Simulation summary

elpasolite AgCs2SbCl6 by an optimally tuned hybrid with spin-orbit coupling → computed electronic band gap 3.0 eV
gold aluminum sulfide AuAlS2 (P3m1, No. 156) by HSE → computed electronic band gap 2.2 eV
B2NP (P-4m2, No. 115), +4.5% axial strain along [001] at fixed cross-section by GW (G0W0 from LDA) → computed electronic band gap 1.8 eV
cadmium telluride CdTe, -1% equibiaxial strain in (110) by PBEsol+D3 → computed electronic band gap 0.6 eV; vs observed: unstrained CdTe (zincblende, F-43m): band gap 1.56 eV (300 K)
CoNiGe2 (Pmc21), +1.5% biaxial strain in the (100) plane, other dimensions held by GGA-PBE → computed electronic band gap 0.0 eV
MgRb2H2F2 (I4/mmm, No. 139) by r²SCAN → computed electronic band gap 3.9 eV
cubic NaClO3, start: r²SCAN by GW (G0W0 from r2SCAN) → computed electronic band gap 9.7 eV
half-Heusler NiYSb, +3% axial strain along [001] at fixed cross-section by WC → computed electronic band gap 0.2 eV
barium yttrium niobium oxide Ba2YNbO6 (Fm-3m, No. 225), -1% equibiaxial strain in (111) by HSE06@PBE → computed electronic band gap 4.9 eV; vs observed: unstrained Ba2YNbO6 (Fm-3m): band gap 3.8 eV (powder, diffuse reflectance)
Zn2STe (P3m1), +3% biaxial strain in the (0001) plane, other dimensions held by GGA-PBE → computed electronic band gap 0.3 eV; vs observed: unstrained ZnS0.5Te0.5 (alloy): band gap 2.36 eV
ordered In0.5Al0.25Ga0.25N (Pm, No. 6) by GGA-PBEsol → computed electronic band gap 0.6 eV
rock-salt ZrC (Fm-3m), at 8 GPa by SCAN → computed electronic band gap 0.0 eV
yttrium aluminum oxide YAlO3 (R-3c, No. 167) by WC → computed electronic band gap 5.0 eV
ordered Ge0.375Si0.625 (Cmm2, No. 35), +1.6% axial strain along [010] at fixed cross-section by r²SCAN → computed electronic band gap 0.6 eV
Y2S3O12 (Pbcn, No. 60) by r²SCAN → computed electronic band gap 6.5 eV
LuSbO3 (R-3, No. 148) by HSE06@PBE → computed electronic band gap 4.1 eV
gallium oxide Ga2O3 (P-3m1, No. 164) by HSE → computed electronic band gap 4.1 eV; vs observed: Ga2O3 (C2/m): band gap 4.9 eV (direct)
Pt, at p = 2.5 GPa by GGA-PBE → computed electronic band gap 0.0 eV; vs observed: Pt (Fm-3m) at ambient pressure: band gap 0 eV (a metal, no gap)
potassium tantalum oxide KTaO3 (R-3, No. 148) by r²SCAN → computed electronic band gap 5.1 eV; vs observed: KTaO3 (Pm-3m): band gap 3.42 eV
LaIO4 (Pc) by HSE → computed electronic band gap 3.4 eV
lead selenide PbSe, isolated sheet by HSE → computed electronic band gap 1.7 eV
AlRuReO6 (P42nm) by r²SCAN → computed electronic band gap 0.2 eV
rubidium platinum phosphide Rb2PtP2 (Cmcm, No. 63) by HSE → computed electronic band gap 1.6 eV
SnGeSi (C2/m), (100) surface, 12.4 Å film, hydrogen-capped by GGA-PBEsol → computed electronic band gap 0.4 eV
yttrium carbide Y2C (R-3m, No. 166), [0001] axis strained uniaxially by +1.5% by DFT-LDA → computed electronic band gap 0.0 eV; vs observed: unstrained Y2C (R-3m): band gap 0 eV (metallic, no gap)
rubidium manganese beryllium arsenide RbMn2Be2As3 (P4mm, No. 99) by r2SCAN+rVV10 → computed electronic band gap 0.3 eV
ordered Hf0.5Zr0.5SnS4 (C2/m, No. 12), [010] axis strained uniaxially by +1% by HSE06@PBE (remark: doubtful: the step to a band edge, which was taken from another method's bands, may not hold here) → computed electronic band gap 1.1 eV
Ir2KSbAs (P4/nmm, No. 129) by r²SCAN → computed electronic band gap 0.0 eV
KZn4TlSb4 (I222) by r²SCAN → computed electronic band gap 0.0 eV
ordered Sc0.5Ga0.5N (R3m, No. 160) by GGA-PBEsol → computed electronic band gap 2.2 eV
aurostibite (AuSb2), at p = 2 GPa by GGA-PBE → computed electronic band gap 0.0 eV; vs observed: AuSb2 (Pa-3) at ambient pressure: band gap 0 eV (a metal, no gap)
zinc blende ZnO, -2% equibiaxial strain in (111) by r²SCAN → computed electronic band gap 1.1 eV; vs observed: unstrained ZnO (zinc blende, F-43m): band gap 3.27 eV